{"formula": "PdN2F3", "sg": "C2/m", "xc": "r2SCAN+rVV10", "remark": "without LO-TO splitting", "top optical phonon [cm⁻¹]": 2405}
{"formula": "hexagonal promethium oxide", "xc": "r2SCAN", "remark": "without LO-TO splitting", "top optical phonon [cm⁻¹]": 473}
{"formula": "ordered Cs0.5Li0.5I", "sg": "P4/nmm", "xc": "PBEsol", "remark": "without LO-TO splitting", "top optical phonon [cm⁻¹]": 328}
{"formula": "zincblende indium antimonide", "sg": "F-43m", "xc": "SCAN", "remark": "without LO-TO splitting", "top optical phonon [cm⁻¹]": 174, "measured": "highest zone-centre phonon 180 cm⁻¹ (zinc blende, Raman spectroscopy)"}
{"formula": "Sn2PtNi", "sg": "P-3m1", "case": "in the NiPtBi2 lattice", "xc": "SevenNet-0 (machine-learned potential)", "remark": "without LO-TO splitting", "top optical phonon [cm⁻¹]": 131}
{"formula": "AlCoIrTi", "sg": "F-43m", "case": "at p = 12 GPa", "xc": "PBEsol", "remark": "without LO-TO splitting", "top optical phonon [cm⁻¹]": 359}
{"formula": "β-Ga2Se3", "sg": "Cc", "xc": "r2SCAN", "remark": "without LO-TO splitting", "top optical phonon [cm⁻¹]": 284}
{"formula": "CuAlCOCl4", "sg": "P-1", "case": "+0.5% uniaxial strain along [100]", "xc": "PET-OMat-S+D3(BJ) (machine-learned potential)", "remark": "without LO-TO splitting", "top optical phonon [cm⁻¹]": 2123}
{"formula": "Co9CrSc2", "sg": "P4/mmm", "xc": "PET-OMat-S (machine-learned potential)", "remark": "without LO-TO splitting", "top optical phonon [cm⁻¹]": 297}
{"formula": "TaTiVSi3", "sg": "Imm2", "xc": "PET-OMat-S (machine-learned potential)", "remark": "without LO-TO splitting", "top optical phonon [cm⁻¹]": 393}
{"formula": "Ni2CuSn4", "sg": "R-3m", "xc": "PET-OMat-S (machine-learned potential)", "remark": "without LO-TO splitting", "top optical phonon [cm⁻¹]": 219}
{"formula": "CsK5P2", "sg": "P3m1", "xc": "PBEsol", "remark": "without LO-TO splitting", "top optical phonon [cm⁻¹]": 168}
{"formula": "AgB3O5", "sg": "Pna21", "xc": "r2SCAN", "remark": "without LO-TO splitting", "top optical phonon [cm⁻¹]": 1489}
{"formula": "ordered AuPTe0.5Se1.5", "sg": "P1", "xc": "HSE06+D3(BJ)", "remark": "without LO-TO splitting", "top optical phonon [cm⁻¹]": 488}
{"formula": "MgRuGa", "sg": "Cmcm", "xc": "MACE-MPA-0 (machine-learned potential)", "remark": "without LO-TO splitting", "top optical phonon [cm⁻¹]": 323}
{"formula": "ScZr2Cu3Al3", "sg": "Amm2", "xc": "PET-MAD-S 1.6 (machine-learned potential)", "remark": "without LO-TO splitting", "top optical phonon [cm⁻¹]": 335}
{"formula": "SrBa5Te2Se4", "sg": "C2/m", "xc": "PBEsol", "remark": "without LO-TO splitting", "top optical phonon [cm⁻¹]": 150}
{"formula": "NbCa2O3N", "sg": "Cmc21", "xc": "r2SCAN", "remark": "without LO-TO splitting", "top optical phonon [cm⁻¹]": 927}
{"formula": "ScMg2", "sg": "Fd-3m", "xc": "r2SCAN", "remark": "without LO-TO splitting", "top optical phonon [cm⁻¹]": 398}
{"formula": "sillimanite (Al2SiO5)", "sg": "Pnma", "xc": "r2SCAN", "remark": "without LO-TO splitting", "top optical phonon [cm⁻¹]": 1179}
{"formula": "TlHCl", "sg": "I4/mmm", "xc": "r2SCAN", "remark": "without LO-TO splitting", "top optical phonon [cm⁻¹]": 4358}
{"formula": "SrB2Se6", "sg": "Cmc21", "xc": "r2SCAN+rVV10", "remark": "without LO-TO splitting", "top optical phonon [cm⁻¹]": 666}
{"formula": "Cd5SeTe4", "sg": "R3m", "case": "-3% biaxial strain in the (0001) plane", "xc": "PET-OMat-S (machine-learned potential)", "remark": "without LO-TO splitting", "top optical phonon [cm⁻¹]": 179}
{"formula": "hexagonal diamond Sn", "sg": "P63/mmc", "xc": "GFN1-xTB (tight binding)", "remark": "without LO-TO splitting", "top optical phonon [cm⁻¹]": 224, "measured": "Sn (beta-Sn, body-centred tetragonal, I41/amd): highest zone-centre phonon 125.1 cm⁻¹ (300 K, Raman scattering)"}